First-principles data

We ran PET-OMAD-S (machine-learned potential) on rock-salt YN [Fm-3m] and found that its average linear CTE at 300 K is 9.206 10⁻⁶/K, its macroscopic Grüneisen parameter at 300 K is 1.826, its molar heat capacity at constant pressure and 300 K is 42.16 J/(mol K) and its third-law entropy at 298.15 K is 42.86 J/(mol K). In experiments on YN (Fm-3m), the heat capacity is 39.3 J/(mol K) (298 K) and the standard entropy is 37.7 J/(mol K) (298 K).
We ran PET-OMAD-S (machine-learned potential) on rock-salt HfC and found that its average linear CTE at 300 K is 6.658 10⁻⁶/K, its macroscopic Grüneisen parameter at 300 K is 1.745, its molar heat capacity at constant pressure and 300 K is 38.76 J/(mol K) and its third-law entropy at 298.15 K is 41.58 J/(mol K). In experiments on HfC (Fm-3m), the linear thermal expansion coefficient is 6.3 10⁻⁶/K (rock salt), the heat capacity is 38.1 J/(mol K) (298 K) and the standard entropy is 41.21 J/(mol K) (298 K).
When AlB2-type MgB2 [P6/mmm] is calculated with PET-OMAD-S (machine-learned potential), the average linear CTE at 300 K is 5.306 10⁻⁶/K, the macroscopic Grüneisen parameter at 300 K is 0.848, the molar heat capacity at constant pressure and 300 K is 48.00 J/(mol K) and the third-law entropy at 298.15 K is 33.96 J/(mol K). As measured, it has a linear thermal expansion coefficient of 8.3 10⁻⁶/K (298 K, approximate value), a heat capacity of 11.43 cal/(mol K) (293 K) and a standard entropy of 8.6 cal/(mol K) (298 K).
We ran DFT-PBEsol on ordered CdTe0.5S0.5 [P-4m2] and found that its average linear CTE at 300 K is 4.926 10⁻⁶/K, its macroscopic Grüneisen parameter at 300 K is 0.546, its molar heat capacity at constant pressure and 300 K is 47.80 J/(mol K) and its third-law entropy at 298.15 K is 84.46 J/(mol K).
We ran DFT-PBEsol on LaKS2 [R-3m] and found that its average linear CTE at 300 K is 15.95 10⁻⁶/K, its macroscopic Grüneisen parameter at 300 K is 1.361, its molar heat capacity at constant pressure and 300 K is 96.64 J/(mol K) and its third-law entropy at 298.15 K is 140.96 J/(mol K).
We ran DFT-PBEsol on L12 Al3Zr and found that its average linear CTE at 300 K is 11.29 10⁻⁶/K, its macroscopic Grüneisen parameter at 300 K is 1.658, its molar heat capacity at constant pressure and 300 K is 92.24 J/(mol K) and its third-law entropy at 298.15 K is 100.32 J/(mol K). Measurements on Al3Zr (tetragonal, I4/mmm) find a linear thermal expansion coefficient of 12.1 10⁻⁶/K.
When rock-salt RbF [Fm-3m] (at 3 GPa) is calculated with PET-OMAD-S (machine-learned potential), the average linear CTE at 300 K is 22.01 10⁻⁶/K, the macroscopic Grüneisen parameter at 300 K is 1.463, the molar heat capacity at constant pressure and 300 K is 48.86 J/(mol K) and the third-law entropy at 298.15 K is 74.86 J/(mol K). As measured, RbF (Fm-3m) at ambient pressure has a linear thermal expansion coefficient of 27.5 10⁻⁶/K (295 K) and a heat capacity of 50.5 J/(mol K) (298 K). As measured, RbF (cubic, Fm-3m) at ambient pressure has a standard entropy of 75 J/(mol K) (298 K). As measured, RbF (rock salt, Fm-3m) at ambient pressure has a Grüneisen parameter of 1.411 (single crystal, 295 K, ultrasonic pulse).
We ran DFT-PBEsol on rock-salt NbC and found that its average linear CTE at 300 K is 5.382 10⁻⁶/K, its macroscopic Grüneisen parameter at 300 K is 1.860, its molar heat capacity at constant pressure and 300 K is 37.32 J/(mol K) and its third-law entropy at 298.15 K is 34.08 J/(mol K). When it is measured, the linear thermal expansion coefficient is 6.7 10⁻⁶/K (fcc), the heat capacity is 36.8 J/(mol K) (B1) and the standard entropy is 8.9 cal/(mol K) (298 K).
We ran PET-OMAD-S (machine-learned potential) on rock-salt ScAs and found that its average linear CTE at 300 K is 11.70 10⁻⁶/K, its macroscopic Grüneisen parameter at 300 K is 1.603, its molar heat capacity at constant pressure and 300 K is 47.26 J/(mol K) and its third-law entropy at 298.15 K is 59.44 J/(mol K).
When CuAl3 [Pm-3m] is calculated with PET-OMAD-S (machine-learned potential), the average linear CTE at 300 K is 10.44 10⁻⁶/K, the macroscopic Grüneisen parameter at 300 K is 1.019, the molar heat capacity at constant pressure and 300 K is 93.00 J/(mol K) and the third-law entropy at 298.15 K is 128.80 J/(mol K).
We ran PET-OMAD-S (machine-learned potential) on Rh [Fm-3m] and found that its average linear CTE at 300 K is 8.266 10⁻⁶/K, its macroscopic Grüneisen parameter at 300 K is 2.365, its molar heat capacity at constant pressure and 300 K is 23.80 J/(mol K) and its third-law entropy at 298.15 K is 29.80 J/(mol K). As measured, Rh (Fm-3m) has a linear thermal expansion coefficient of 8.3 10⁻⁶/K (273 to 373 K), a Grüneisen parameter of 2.3 (fcc, 293 K), a heat capacity of 25 J/(mol K) (298.15 K, evaluated compilation) and a standard entropy of 31.6 J/(mol K) (298.15 K).
We ran DFT-PBEsol on Mg3Li5 [Cmmm] and found that its average linear CTE at 300 K is 31.68 10⁻⁶/K, its macroscopic Grüneisen parameter at 300 K is 1.142, its molar heat capacity at constant pressure and 300 K is 188.48 J/(mol K) and its third-law entropy at 298.15 K is 218.64 J/(mol K).
When ZnMg3Li4As4 [P-43m] is calculated with DFT-PBEsol, the average linear CTE at 300 K is 15.76 10⁻⁶/K, the macroscopic Grüneisen parameter at 300 K is 1.229, the molar heat capacity at constant pressure and 300 K is 273.5 J/(mol K), the third-law entropy at 298.15 K is 329.4 J/(mol K) and the birefringence (n_e − n_o) is 0.000.
When B2 AlCo [Pm-3m] is calculated with DFT-PBE, the average linear CTE at 300 K is 9.871 10⁻⁶/K, the macroscopic Grüneisen parameter at 300 K is 1.695, the molar heat capacity at constant pressure and 300 K is 44.48 J/(mol K) and the third-law entropy at 298.15 K is 43.90 J/(mol K). Experiment gives it a standard entropy of 54.4 J/(mol K) (cubic, 298 K).
When Sr5CaN2Bi2 [I4/mmm] is calculated with PET-OMAD-S (machine-learned potential), the average linear CTE at 300 K is 11.57 10⁻⁶/K, the macroscopic Grüneisen parameter at 300 K is 1.139, the molar heat capacity at constant pressure and 300 K is 238.1 J/(mol K) and the third-law entropy at 298.15 K is 396.0 J/(mol K).
We ran PET-OMAD-S (machine-learned potential) on Rb2CsI3 [P-3m1] and found that its average linear CTE at 300 K is 43.46 10⁻⁶/K, its macroscopic Grüneisen parameter at 300 K is 1.705, its molar heat capacity at constant pressure and 300 K is 158.76 J/(mol K) and its third-law entropy at 298.15 K is 361.68 J/(mol K).
When L12 AgAu3 [Pm-3m] is calculated with DFT-PBEsol, the average linear CTE at 300 K is 14.63 10⁻⁶/K, the macroscopic Grüneisen parameter at 300 K is 2.908, the molar heat capacity at constant pressure and 300 K is 102.24 J/(mol K) and the third-law entropy at 298.15 K is 182.72 J/(mol K).
We ran DFT-PBE on rock-salt BaS and found that its average linear CTE at 300 K is 14.54 10⁻⁶/K, its macroscopic Grüneisen parameter at 300 K is 1.513, its molar heat capacity at constant pressure and 300 K is 49.14 J/(mol K) and its third-law entropy at 298.15 K is 80.82 J/(mol K). In the lab, it shows a linear thermal expansion coefficient of 12 10⁻⁶/K (cubic, 298 to 1273 K), a heat capacity of 49.4 J/(mol K) (298.15 K, evaluated compilation) and a standard entropy of 18.7 cal/(mol K) (298.15 K, low-temperature calorimetry).
We ran DFT-PBE on rock-salt RbCl [Fm-3m] and found that its average linear CTE at 300 K is 41.82 10⁻⁶/K, its macroscopic Grüneisen parameter at 300 K is 1.646, its molar heat capacity at constant pressure and 300 K is 52.16 J/(mol K) and its third-law entropy at 298.15 K is 98.40 J/(mol K). Measurements on it find a linear thermal expansion coefficient of 38.13 10⁻⁶/K (powder, 293 to 463 K, X-ray diffraction), a Grüneisen parameter of 0 (rocksalt, low-temperature limit), a heat capacity of 52.38 J/(mol K) (298 K) and a standard entropy of 94.6 J/(mol K) (298.15 K).
When ordered Al0.25Ga0.75Sb [P-43m] is calculated with PET-OMAD-S (machine-learned potential), the average linear CTE at 300 K is 6.223 10⁻⁶/K, the macroscopic Grüneisen parameter at 300 K is 0.662, the molar heat capacity at constant pressure and 300 K is 47.32 J/(mol K) and the third-law entropy at 298.15 K is 75.26 J/(mol K).
We ran PET-OMAD-S (machine-learned potential) on K2S [Fm-3m] and found that its average linear CTE at 300 K is 31.55 10⁻⁶/K, its macroscopic Grüneisen parameter at 300 K is 1.537, its molar heat capacity at constant pressure and 300 K is 75.60 J/(mol K) and its third-law entropy at 298.15 K is 118.98 J/(mol K). Measurements on K2S (Fm-3m) find a heat capacity of 74.68 J/(mol K) (298.15 K).
We ran PET-OMAD-S (machine-learned potential) on frankdicksonite (BaF2) and found that its average linear CTE at 300 K is 20.59 10⁻⁶/K, its macroscopic Grüneisen parameter at 300 K is 1.899, its molar heat capacity at constant pressure and 300 K is 72.54 J/(mol K) and its third-law entropy at 298.15 K is 98.94 J/(mol K). Experimentally, it has a Grüneisen parameter of 1.8 (298 K), a heat capacity of 71.1 J/(mol K) (300.7 K) and a standard entropy of 23.03 cal/(mol K) (298 K).
We ran DFT-PBEsol on rock-salt NaBr [Fm-3m] and found that its average linear CTE at 300 K is 40.02 10⁻⁶/K, its macroscopic Grüneisen parameter at 300 K is 1.676, its molar heat capacity at constant pressure and 300 K is 51.52 J/(mol K) and its third-law entropy at 298.15 K is 86.38 J/(mol K). In experiments on it, the linear thermal expansion coefficient is 41.8 10⁻⁶/K (300 K), the Grüneisen parameter is 1.56 (298.15 K, thermodynamic), the heat capacity is 51.38 J/(mol K) (298 K) and the standard entropy is 86.8 J/(mol K) (298 K).
When B1 TaC is calculated with DFT-PBEsol, the average linear CTE at 300 K is 5.421 10⁻⁶/K, the macroscopic Grüneisen parameter at 300 K is 2.008, the molar heat capacity at constant pressure and 300 K is 37.40 J/(mol K) and the third-law entropy at 298.15 K is 41.78 J/(mol K). When it is measured, the linear thermal expansion coefficient is 6.46 10⁻⁶/K, the heat capacity is 8.76 cal/(mol K) (298.15 K, low-temperature calorimetry) and the standard entropy is 10.11 cal/(mol K) (298 K).